Simulation summary

Formula; Space group; System; measured; Method; Remark; Result
calcite-type MnCO3; -; -; ordered moment 5 μB (calcite, for Mn); RPBE+U; not the ground state; maximum local spin moment 4.696 μ_B
CoPtTe2; P-3m1; -; -; PET-OMat-S (machine-learned potential); -; heat of formation -0.14 eV/atom
TaN; P63/mmc; -; -; DFT (PBEsol); without LO-TO splitting; highest Γ-point phonon frequency 674 cm-1
Ru4TiAl3; Im-3m; -; -; DFT (PBEsol); -; "near-Fermi-level density of states (DOS, window half-width ≈ 0.4 eV) 0.628 states/eV per atom; polycrystalline shear modulus in the Voigt-Reuss-Hill approximation 108.0 GPa; modulus of elasticity (Hill average) 279.1 GPa; highest Γ-point phonon frequency of the simulation cell 353.8 cm-1; enthalpy of mixing ΔH_mix from the Pm-3m end members RuAl and RuTi -33.93 meV atom⁻¹; VRH Poisson's ratio 0.293"
IrPtNiAl3; P4mm; -; -; DFT (PBEsol); without LO-TO splitting; highest Γ-point phonon frequency 403 cm-1
ZrWTc2; Fm-3m; (100) surface; -; r²SCAN+rVV10; -; electron work function 3.48 eV
zinc-blende ZnSe; -; pressure: 3 GPa; ZnSe (F-43m) at ambient pressure: volume 22.76 Å³/atom (diffraction); DFT (PBE); -; average volume per atom 22.5 Å³/atom
δ′-NbN; -; +2% (0001) biaxial strain; unstrained NbN (phase not stated): resistivity 78 μΩ cm, resistivity 58 μΩ cm, electron–phonon coupling constant 0.95 (femtosecond pump-probe reflectivity); DFT (r2SCAN); -; "phonon-limited basal-plane resistivity at room temperature 20.79 uOhm cm; ρ_ph(300 K) along c 16.19 uOhm cm; EPC constant λ 0.213; mean free path of electrons at room temperature 13.32 nm"
hcp Re; P63/mmc; -; volume 14.71 Å³/atom (diffraction); DFT (PBE); -; average volume per atom 14.9 Å³/atom
MnTaPSb; P3m1; pressure: 2 GPa; -; AM05; -; calculated E_gap 0.00 eV
LaInO3; R3c; -; -; DFT (r2SCAN); -; net magnetization 0.00 μ_B/atom
Ba4CoO5; P4/nmm; -; -; PBE+U; -; average volume per atom 19.2 Å³/atom
Ca3SnSe4; Pm-3m; -; -; r²SCAN+rVV10; -; heat of formation -1.86 eV/atom
Ni2In-type BaF2; -; -; BaF2 (Fm-3m): density 4.88 g/cm³ (single crystal), cohesive energy 366.7 kcal/mol; DFT (r2SCAN); -; "theoretical density 5.77 g/cc; decomposition energy ΔE_d (compound minus competing phases) 95 meV atom⁻¹; E_coh per atom 5.35 eV/atom"
Ca12La; I4/m; -; -; DFT (PBE); -; "theoretical density 1.89 g/cc; decomposition energy ΔE_d (compound minus competing phases) 31 meV atom⁻¹; E_coh per atom 2.06 eV/atom; density of states at the Fermi level 1.62 per eV per atom"
Rb2ZrO3; Cmcm; -; -; r²SCAN+rVV10; -; "theoretical density 4.47 g/cc; E_coh per atom 5.41 eV/atom"
YTiCu2In; P42/mnm; spin-restricted; -; DFT (r2SCAN); -; heat of formation -0.25 eV/atom
LuCo4B4; P42/n; -; -; DFT (r2SCAN); -; "theoretical density 8.54 g/cc; density of states at the Fermi level 0.258 per eV per atom"
HgSiO2; Fd-3m; -; -; DFT (r2SCAN); -; "high-frequency relative permittivity 5.37; minimum optical vibrational frequency 71 cm-1; maximum zone-center phonon frequency with LO-TO splitting 1087 cm-1; Reststrahlen band width (Re ε < 0) within 770–1250 cm⁻¹ 71 cm-1"
rhombohedral TiF3; R-3c; -; density 2.98 g/cm³, cohesive energy 5.36 eV per atom (heats of formation); DFT (r2SCAN); -; "theoretical density 3.05 g/cc; decomposition energy ΔE_d (compound minus competing phases) -181 meV atom⁻¹; E_coh per atom 5.48 eV/atom"
La3GaO6; Cmc21; -; -; DFT (r2SCAN); -; net magnetization 0.00 μ_B/atom
Ga3AlP4; P3m1; -; -; DFT (PBEsol); -; "length of lattice vector a 3.840 angstrom; lattice constant c 12.65 angstrom; theoretical density 3.702 g/cc; nearest-neighbor distance averaged over all atoms 2.355 angstrom"
PdWS3Se; P3m1; pressure: 3 GPa; -; rev-vdW-DF2; -; average volume per atom 18.0 Å³/atom
SO3; P21/c; -; -; hybrid DFT (HSE06); -; calculated E_gap 7.49 eV
Ag3In; Pmm2; -; -; PBE+D3(BJ); -; near-Fermi-level density of states (DOS, window half-width ≈ 0.2 eV) 0.286 states/eV per atom
Ba4Fe4O11; Cm; -; -; DFT (r2SCAN); -; heat of formation -2.29 eV/atom
Li2ZrN2; P-3m1; -; -; HSE06@PBE; -; calculated E_gap 2.99 eV
CeRe5B4; P2/m; -; -; DFT (r2SCAN); -; "theoretical density 14.39 g/cc; E_coh per atom 6.86 eV/atom; density of states at the Fermi level 0.514 per eV per atom"
TlMnFeS3; Ama2; -; -; DFT (r2SCAN); -; heat of formation -0.67 eV/atom
V2MoO8; P1; -; V2MoO8 (Cmm2): volume 13.18 Å³/atom (diffraction); r²SCAN+rVV10; -; average volume per atom 15.7 Å³/atom
KCoH3; P63/mmc; -; -; DFT (r2SCAN); -; calculated E_gap 0.00 eV
Rb3NaW2O8; P-3m1; -; -; DFT (r2SCAN); -; heat of formation -2.36 eV/atom